| Formula | Symmetry | System | Theory | Remark | Estimated lowest 4f→5d absorption energy of Ce³⁺ [eV] |
|---|---|---|---|---|---|
| Ca4NF5 | Immm | site: Ca1 | r2SCAN+U ΔSCF, scaled to measurement | - | 2.40 |
| Ga2BaGeS6 | P1 | - | PBEsol ΔSCF, scaled to measurement | - | 3.75 |
| CaBaRb4H8 | Pmna | - | PBEsol ΔSCF, scaled to measurement | in a strongly distorted host | 1.66 |
| Ga2Sr2O5 | Pbca | - | PBEsol ΔSCF, scaled to measurement | - | 3.23 |